Net moment: theory against experiment

Lu2Mn2O7 (Fd-3m): calculated: PBEsol 0.545 μB/atom; r2SCAN+rVV10 0.545 μB/atom; HSE03 0.545 μB/atom | experiment: 0.4727 μB (saturation moment per atom, powder, 5 K, magnetization versus field)
VCoSb (F-43m): calculated: PBE 0.333 μB/atom; r²SCAN 0.333 μB/atom; r2SCAN+rVV10 0.333 μB/atom | experiment: 0.06 μB (saturation moment per atom, C1_b half-Heusler)
Mn11Ge8 (Pnma): calculated: r²SCAN 1.717 μB/atom | experiment: 0.029 μB (saturation moment per atom, Mn11Cr8 type, ferromagnetic state above 150 K)
URhGe (Pnma): calculated: r²SCAN 0 μB/atom | experiment: 0.1357 μB (saturation moment per atom, single crystal, 2 K, SQUID magnetometry)
L21 Au2MnAl: calculated: r²SCAN 1.032 μB/atom; PW91 0.988 μB/atom; LDA 0.941 μB/atom | experiment: 1.05 μB (saturation moment per atom, L2_1); 0.775 μB (saturation moment per atom)
post-perovskite CaIrO3: calculated: PBE 0.128 μB/atom; LDA 0 μB/atom; PBEsol 0.085 μB/atom | experiment: 0.008 μB (saturation moment per atom, polycrystal, 5 K, SQUID magnetometry)
Ba2FeReO6 (Fm-3m): calculated: r²SCAN 0.3 μB/atom | experiment: 0.306 μB (saturation moment per atom); 0.302 μB (saturation moment per atom, double perovskite, polycrystal, at 6 T, low temperature, SQUID magnetometry)
Ni2MnIn (Fm-3m): calculated: PBE 1.064 μB/atom; PBE0 1.5 μB/atom; LDA 1.007 μB/atom | experiment: 1.11 μB (saturation moment per atom, L21, spontaneous magnetisation at 4.2 or 5 K); 1.143 μB (saturation moment per atom, low-temperature magnetization); 1.1 μB (saturation moment per atom)
EuS (Fm-3m): calculated: PBE 3.498 μB/atom; LDA 3.444 μB/atom; PBEsol 3.45 μB/atom | experiment: 3.44 μB (saturation moment per atom, NaCl type, 0 K)
EuRu4P12 (Im-3): calculated: r²SCAN 0.398 μB/atom; HSE06 0.399 μB/atom; LDA 0.391 μB/atom | experiment: 0.35 μB (saturation moment per atom, filled skutterudite, single crystal, 2 K, near saturation at 0.3 T); 0.253 μB (saturation moment per atom, filled skutterudite, 5 K, at 5 T, only about 60% of Eu orders, impurity phases suspected)
PuAs (Fm-3m): calculated: LDA 2.472 μB/atom; PBEsol 2.479 μB/atom; r²SCAN 2.495 μB/atom | experiment: 0.175 μB (saturation moment per atom, NaCl type, extrapolated to 0 K); 0.335 μB (saturation moment per atom)
Pd2MnSn (Fm-3m): calculated: PBE 1.048 μB/atom; PBE0 1.157 μB/atom; PBEsol 1.028 μB/atom | experiment: 1.058 μB (saturation moment per atom, saturation magnetisation); 1.05 μB (saturation moment per atom); 1.06 μB (saturation moment per atom, L2_1)
o-LuFeO3: calculated: PBEsol 0.534 μB/atom; HSE06 1 μB/atom; LDA 0.2 μB/atom | experiment: 0.0108 μB (saturation moment per atom, orthoferrite, in a saturating field, weak ferromagnetic moment of canted antiferromagnet)
NpFe2 (Fd-3m): calculated: LDA 0.217 μB/atom; PBEsol 0.311 μB/atom; r2SCAN-L 0.615 μB/atom | experiment: 0.867 μB (saturation moment per atom, cubic Laves phase (MgCu2 type), magnetization); 1.127 μB (saturation moment per atom, polycrystal, magnetization)
double perovskite Ba2MnReO6: calculated: r²SCAN 0.4 μB/atom; PBE+U 0.4 μB/atom; PBE 0.399 μB/atom | experiment: 0.391 μB (saturation moment per atom)
rhombohedral CrBr3: calculated: PBE 0.75 μB/atom; LDA 0.75 μB/atom; PBE0 0.75 μB/atom | experiment: 0.75 μB (saturation moment per atom, BiI3 type, saturation magnetization, easy axis c); 0.7725 μB (saturation moment per atom, SQUID magnetometry); 0.769 μB (saturation moment per atom, rhombohedral layered, single crystal, 2 K, SQUID magnetometry)